Calculated properties

formula  symmetry  case  functional  result  measured
Cd3SnSe4  I-42m  +2% uniaxial strain along [100]  DFT-LDA  strain energy per atom 0.592 meV/atom; σ (uniaxial, tension positive) 0.354 GPa  -
ordered In₀.₇₅Ga₀.₂₅N  Cm  -  DFT (PBEsol)  polycrystalline P-wave velocity 5.785 km/s; polycrystalline transverse sound velocity 3.029 km/s; Debye temperature from elastic wave velocities 414.6 K  -
antiperovskite Ca3SnO  Pm-3m  -  r2SCAN+rVV10  volume 22.1 A^3/atom  volume 22.59 Å³/atom (diffraction)
V₆WAl₂  P3̄1m  -  r2SCAN meta-GGA  ρ 7.12 g/cc  -